formula & symmetry & system & observed & functional & remark & result \\
\hline
CaCuGe & Pnma & - & - & r²SCAN & - & unscreened plasma frequency 2.64 eV; Fermi-surface rms average of v$_{F}$ 4.26 ×10⁵ m/s; ρ$_{0λ}$ product 34.1 ×10⁻¹⁶ Ω m²; ħω_p,min 1.54 eV; plasma frequency along the direction where it is highest 3.55 eV; ρλ product along the best axis 19.9 ×10⁻¹⁶ Ω m² \\
vanadium dioxide & P1 & - & VO2 (monoclinic M1, P21/c): band gap = 0.6 eV & HSE06 & - & calculated band gap E$_{g}$ 1.82 eV \\
Nb2GaC & R-3m & - & - & PBEsol+DMFT & - & largest long-lived d-shell local moment in the paramagnetic state 0.067 μB; instantaneous d-shell moment (maximum over sites) 1.695 μB; quasiparticle mass renormalization 1.074 \\
AuSnNb$_{2}$S$_{4}$ & P-3m1 & - & - & r²SCAN & - & average volume per atom 20.0 Å³ per atom \\
lead telluride & P6$_{3}$/mmc & - & PbTe (halite, Fm-3m): hole mass = 0.14 m_e (density-of-states) & r2SCAN+rVV10 & - & valence-band hole effective mass within the ab plane 0.33 m_e; hole effective mass along c 0.19 m_e \\
YBS3 & C2/m & +2.25% biaxial strain in the (001) plane & - & MVS & - & calculated band gap E$_{g}$ 1.89 eV \\
V$_{2}$CTe$_{2}$ & P-3m1 & - & - & r2SCAN+rVV10 & - & d$_{NN}$(V–C) 2.12 Å; d$_{NN}$(V–Te) 2.70 Å \\
LuTaOs4Sn2 & P4/mmm & (112) surface & - & r²SCAN & - & surface energy 2.09 J/m^2 \\
CeTeCl & Pnma & - & - & r2SCAN+rVV10 & - & C44 32.7 GPa; C55 30.0 GPa; C66 45.4 GPa \\
PdAuF$_{5}$ & P-1 & - & - & r²SCAN & - & average Bader charge of Pd 1.42 e; average Bader charge of Au 1.52 e; average Bader charge of F -0.59 e \\
Li$_{5}$TcO$_{5}$ & C2/m & - & - & r²SCAN & - & average volume per atom 9.2 Å³ per atom \\
TaIrCu & Imm2 & - & - & r²SCAN & - & Ta-site V$_{zz}$ -4.74 ×10²¹ V/m²; EFG asymmetry (Ta) 0.11; magnitude of the Ta quadrupole coupling constant 364 MHz; Ta NQR frequency ν$_{NQR}$ (highest line) 77.8 MHz; Cu-site V$_{zz}$ 0.57 ×10²¹ V/m² \\
ammonium dithiocarbamate & Pca2$_{1}$ & - & - & r2SCAN+rVV10 & - & shear modulus of elasticity 8.2 GPa; Young's modulus of elasticity 21.1 GPa; Poisson's ratio (μ) 0.28; calculated density 1.55 g/cm3; bulk modulus 15.8 GPa; elastic anisotropy (universal index) 0.29 \\
La$_{3}$Au$_{2}$Zn$_{9}$ & Immm & - & - & r²SCAN & - & hyperbolic window width 0.00 eV; mean interband ε″ (800–2500 nm) 52 \\
Ti$_{4}$CN & I-4m2 & m/n superlattice, m = 1, n = 1 & - & BEEF-vdW & - & average DOS within approximately ±0.4 eV of the Fermi level 0.636 states/eV per atom \\
R-3m CaCN2(01-12) on P63mc GaN(11-20) & - & - & - & r2SCAN+rVV10 & - & interface separation energy 0.830 J/m^2; closest atomic contact across the interface 2.04 Å; dipole potential step across the interface -0.852 eV \\
Y5Ga2As & I4/mcm & - & - & r²SCAN & - & d$_{NN}$(Y–Ga) 2.90 Å; d$_{NN}$(Y–As) 3.13 Å \\
Al$_{0.74}$Y$_{0.16}$B$_{0.1}$O$_{0.61}$N$_{0.59}$ glass & - & - & - & r2SCAN+rVV10 & a learned potential made the glass & mass density (ρ) 3.414 g/cm3; Young's modulus of elasticity 154.259 GPa; average cation coordination 4.322; mean bond distance 1.933 Å; ΔE$_{f}$ -2.288 eV per atom \\
NbFe$_{4}$Ni$_{15}$ & P4/mmm & - & - & r²SCAN & - & average Bader volume of Nb 11.9 Å³; average Bader volume of Fe 10.2 Å³; average Bader volume of Ni 11.3 Å³ \\
La$_{3}$Ga$_{6}$SiGe$_{5}$ & R3 & - & - & r2SCAN+D3(BJ)+SOC & doubtful: it includes the strain energy of another functional's geometry & formation enthalpy -0.49 eV per atom \\
Ta$_{3}$Al$_{2}$C & P4$_{1}$32 & - & - & r²SCAN & - & small-sphere absorption in water over the 400–700 nm range 12 μm²/μm³; small-sphere absorption in water over the 700–1350 nm range 4.3 μm²/μm³ \\
Au4ZnBi & P4/mmm & - & - & r²SCAN & - & Au-5d N(E$_{F}$) per eV per Au atom 0.070; Zn-3d N(E$_{F}$) per eV per Zn atom 0.007; Bi-6s N(E$_{F}$) per eV per Bi atom 0.017; Bi-6p N(E$_{F}$) per eV per Bi atom 0.48 \\
Lu2W3O12 & C2/c & - & - & r²SCAN & without LO-TO splitting & highest Γ-point phonon frequency 952 1/cm \\
Zr2MoB2 & P4/mbm & - & - & r²SCAN & - & real dielectric function ε$_{1}$(633 nm) 1.9; ε$_{2}$ at 633 nm 14 \\
AgPN$_{2}$ & I-42d & - & - & r²SCAN & - & constant-volume specific heat capacity at 298 K 0.395 J g⁻¹ K⁻¹ \\
CaCoMnGe2 & I-4m2 & - & - & PET-OMat-S (machine-learned potential) & - & Hill-averaged shear modulus G$_{H}$ 44.80 GPa; Young's modulus (Voigt–Reuss–Hill average) 114.5 GPa; C$_{11}$ 139.4 GPa; C$_{12}$ 46.64 GPa; C$_{13}$ 67.09 GPa; C$_{33}$ 136.7 GPa \\
Ti$_{6}$C$_{4}$P & Cmcm & - & - & r²SCAN & - & unscreened Drude plasma frequency ħω_p 2.47 eV; lowest principal unscreened plasma frequency 1.64 eV; first (lowest) plasmon energy 21.19 eV; total solar absorptance of an opaque surface 49 %; light transmittance τ$_{v}$ of a 10 nm layer 25 %; hyperbolic window width 0.00 eV \\
Fe$_{4}$PtPd & F-43m & under uniaxial strain of +2% in the [001] direction, other dimensions fixed & - & LDA & - & average DOS within approximately ±0.2 eV of the Fermi level 0.790 states/eV per atom; DOS spin polarization near E$_{F}$ -5.56 %; largest local spin magnetic moment μ$_{spin}$ 2.206 μB; strain energy E$_{s}$ 4.527 meV atom⁻¹; stress along the uniaxial loading direction (positive for tension) 6.728 GPa \\
Li2HgSiS3Te & Cm & - & - & r²SCAN & - & electron effective mass m* 0.23 m_e \\
CrMn$_{2}$Co & P4/mmm & - & - & r²SCAN & - & mean interband ε″ (800–2500 nm) 31 \\
CaZr$_{2}$TeO$_{8}$ & Cmmm & - & - & r²SCAN & - & constant-volume specific heat capacity at 298 K 0.471 J g⁻¹ K⁻¹ \\
CsHgSb & C2/m & - & - & the Bethe-Salpeter equation (on r2SCAN's bands) & - & BSE-calculated electron–hole binding energy of the lowest-lying spin-singlet exciton 0.203 eV; E(S$_{1}$) − E(T$_{1}$) 8.8 meV \\